## KS (P-62m, 12 atoms per cell, X-ray rotation and powder photographs)
Measured results
conventional cell volume: 364.6 Å³

## Al2Fe3Si3O12 (Ia-3d, 160 atoms per cell, 100 K, diffraction)
Measured results
conventional cell volume: 1526 Å³

## Ag (Fm-3m, 4 atoms per cell)
Measured results
conventional cell volume: 67.42 Å³

## PuO2 (fluorite, Fm-3m, 12 atoms per cell, ceramic, X-ray diffraction)
Measured results
conventional cell volume: 157.1 Å³

## Tl2Cd2S3O12 (P212121, 76 atoms per cell, 85 K, diffraction)
Measured results
conventional cell volume: 1112 Å³

## CuTi2S4 (cubic spinel, Fd-3m, 56 atoms per cell, powder XRD)
Measured results
conventional cell volume: 999.7 Å³

## H5C4NO4 (Pnma, Z = 4, 150 K, diffraction)
Measured results
conventional cell volume: 552.8 Å³

## NaNiIO6 (trigonal, P312, 9 atoms per cell, powder diffraction)
Measured results
conventional cell volume: 109.8 Å³